Calculated properties

Compound	Symmetry	Case	Functional	Remark	Result	experimental value
tetragonal Rh4InAl3	No. 123	-2% biaxial strain in the (001) plane	TASK	-	electronic density of states near the Fermi level (within about 0.2 eV) 0.247 states/eV per atom	-
Na4Pu3HfTe8	R-3m	-	DFT-HSE06	-	calculated single-spin-channel band gap 2.18 eV	-
orthorhombic Y2Pt4Zn5	No. 69	-	DFT-r2SCAN	-	ratio of absorption cross-section to particle volume for a small sphere suspended in water at wavelengths of 400 to 700 nm 20 μm²/μm³; ratio of absorption cross-section to particle volume for a small sphere suspended in water at wavelengths of 700 to 1350 nm 5.0 μm²/μm³	-
tetragonal Co4Ga(110)	No. 87	top layer half a plane of Ga, then Co	DFT-r2SCAN	-	site-projected magnetic moment of the outermost Co atoms 2.00 μB	-
Ba2PbUO6	Fm-3m	electrons	r²SCAN+SOC	The undoped crystal's own electrons and holes change the coefficient by 10 μV/K or more up to 10¹⁹ per cm³ at 600 K and up to 10²⁰ at 900 K, and the second set's often at heavier doping and lower temperature too. Those values, of which some even have their sign reversed, hang on the gap, and on giving electrons and holes the same relaxation time. r2SCAN usually makes a gap too narrow. HSE06 gives these bands a gap of 2.46 eV; The electrons are so heavy that they may hop rather than move in bands, which the calculation assumes	thermopower at 300 K for a doping level of 1e+18 cm⁻³ -804 uV/K; thermopower at 300 K for a doping level of 1e+19 cm⁻³ -606 uV/K; thermopower at 300 K for a doping level of 1e+20 cm⁻³ -407 uV/K; thermopower at 300 K for a doping level of 1e+21 cm⁻³ -201 uV/K	-
cubic La3MgN	No. 221	-	DFT-r2SCAN	-	average volume per atom 27.8 A^3/atom	-
tetragonal MgCdZn2Te4	No. 111	-	mBEEF	-	average volume per atom 31.6 A^3/atom	-
melt-quenched amorphous Zr23.1Ba6.8Ti5.7O64.4	-	-	r²SCAN with HSE06's shift	a learned potential made the glass	calculated Tauc band gap 4.768 eV; real part of the refractive index at 633 nm 2.117	-
orthorhombic Ca2Ni3	No. 64	-	DFT-r2SCAN	-	ε1 at 633 nm -1.2; imaginary permittivity ε″ at 633 nm 19	-
monoclinic VNi2Si	No. 11	at 5 GPa	DFT-PBEsol	-	electronic density of states near the Fermi level (within about 0.2 eV) 0.686 states/eV per atom	-
orthorhombic Rb2PdF3Br	No. 38	-	DFT-r2SCAN	doubtful	average electron effective mass 1.56 m_e	-
Nb3Mo2Ru	P4/mmm	-	DFT-r2SCAN	-	reflectance (λ = 450 nm) 57 %; reflectance (λ = 550 nm) 64 %; reflectance (λ = 633 nm) 65 %; reflectance (λ = 650 nm) 66 %	-
rhombohedral Sn4Se3Te	No. 166	+1.5% biaxial strain in the (0001) plane	HISS	-	strain energy Es 2.596 meV/atom; mean in-plane stress σ∥ (positive = tensile) 0.983 GPa	-
marcasite CoS2	-	-	DFT-r2SCAN	-	rigidity modulus 61 GPa	-
tetragonal TiNbRhIr	No. 119	-	DFT-r2SCAN	-	interband part of Im ε(ω) at a photon energy of 3 eV 25; interband part of Im ε(ω) at a photon energy of 5 eV 14	-
anatase TiO2	I41/amd	-	DFT-r2SCAN	doubtful: two programs disagree under PBEsol	reflectance (589 nm) 20.28 %; Im(ñ) at 193 nm 1.014	-
TlCdCrF6	Imma	-	r²SCAN+U	-	⟨V_Bader⟩(Tl) 31.2 Å³; ⟨V_Bader⟩(Cd) 14.4 Å³; ⟨V_Bader⟩(Cr) 7.4 Å³; ⟨V_Bader⟩(F) 14.3 Å³	-
triclinic C2H4N6O4	No. 2	-	r²SCAN+rVV10	-	electron occupation of the 2p subshell per nitrogen atom 3.0; band center ε_2p − E_VBM of occupied N states -4.91 eV	-
Li2Ba2SbAs	P-6m2	-	r²SCAN+rVV10	-	nearest-neighbour Li–As distance 2.75 Å; nearest-neighbour Li–Sb distance 2.75 Å; nearest-neighbour Li–Ba distance 3.49 Å	-
monoclinic Y3Al5O12	No. 6	-	DFT-r2SCAN	-	formation enthalpy -3.47 eV atom⁻¹	Y3Al5O12 (Ia-3d): formation enthalpy = -7177 kJ/mol (298 K, calorimetry)
triclinic K4Ni3O6	No. 1	-	r²SCAN+U	-	average volume per atom 16.2 A^3/atom	-
Ge2As2Te5(0001) [P-3m1]/GaAs(111)A [F-43m], coincidence cell 2	-	-	r²SCAN+rVV10 with HSE06 band edges	-	valence band lineup (Ge2As2Te5 measured from GaAs) -0.306 eV; conduction band lineup (Ge2As2Te5 measured from GaAs) -1.16 eV	-
Sr2MnCrCmO7	I4mm	-	DFT-HSE06	-	max abs(mCm) within atomic spheres 6.67 μB; size of the largest magnetic moment inside any manganese atomic sphere 2.84 μB; size of the largest magnetic moment inside any chromium atomic sphere 2.20 μB	-
monoclinic Tl3RhO3	No. 11	-	r²SCAN+rVV10	-	Drude plasma energy ħΩ_p 0.47 eV; Fermi-surface rms average of vF 2.05 ×10⁵ m/s; product of electrical resistivity ρ and carrier mean free path λ 528 ×10⁻¹⁶ Ω m²; minimum unscreened plasma frequency 0.28 eV; maximum Drude plasma frequency 0.69 eV; resistivity scaling figure of merit ρλ for the best axis 282 ×10⁻¹⁶ Ω m²	-
tetragonal ScHf2Ir3	No. 123	-	DFT-r2SCAN	-	L* 75; colour parameter a* 6; yellowness (b*) 4; C*ab 7	-
Pt3Si(10-1) [C2/m]/P(010) [Cmce] interface	-	-	r²SCAN+rVV10	this method failed a lab check: work of separation	W_sep 1.46 J/m^2	-
MgHg2S3	Cc	-	DFT-r2SCAN	-	K0 59 GPa	-
rhombohedral Bi2ZnCoO6	No. 146	-	r²SCAN+U	-	electron occupation of the 6s subshell per bismuth atom 1.7; band center ε_6s − E_VBM of occupied Bi states -8.61 eV; electron occupation of the 6p subshell per bismuth atom 1.3; band center ε_6p − E_VBM of occupied Bi states -4.05 eV; electron occupation of the 3d subshell per zinc atom 9.9; band center ε_3d − E_VBM of occupied Zn states -5.15 eV	-
orthorhombic Ag2HgSiO4	No. 42	-	r²SCAN+SOC	The undoped crystal's own electrons and holes change the coefficient by 10 μV/K or more up to 10²⁰ per cm³ at 300 K, up to 10²¹ at 600 K and up to 10²¹ at 900 K, and the second set's often at heavier doping and lower temperature too. Those values, of which some even have their sign reversed, hang on the gap, and on giving electrons and holes the same relaxation time. r2SCAN usually makes a gap too narrow. HSE06 gives these bands a gap of 1.09 eV	intrinsic a-axis conductivity normalised by the relaxation time τ at 300 K 0.67 ×10¹⁸ per Ω m s; intrinsic a-axis conductivity normalised by the relaxation time τ at 600 K 2.7 ×10¹⁸ per Ω m s; intrinsic a-axis conductivity normalised by the relaxation time τ at 900 K 5.5 ×10¹⁸ per Ω m s; undoped electrical conductivity over relaxation time along the b axis at 300 K 1.3 ×10¹⁸ per Ω m s; undoped electrical conductivity over relaxation time along the b axis at 600 K 5.2 ×10¹⁸ per Ω m s; undoped electrical conductivity over relaxation time along the b axis at 900 K 11 ×10¹⁸ per Ω m s	-
cubic MgCoCr4O8	No. 216	at 600 K	r²SCAN+U	-	frequency at 50% cumulative lattice thermal conductivity 86 cm⁻¹; frequency at 90% cumulative lattice thermal conductivity 186 cm⁻¹	-
orthorhombic SrScRhS4	No. 62	-	DFT-r2SCAN	-	calculated Eg 0.94 eV	-
CsCuPuS3	Cmcm	-	r²SCAN+rVV10	-	average partial charge on cesium by Bader partitioning 0.82 e; average partial charge on copper by Bader partitioning 0.48 e; average partial charge on plutonium by Bader partitioning 1.90 e; average partial charge on sulfur by Bader partitioning -1.07 e	-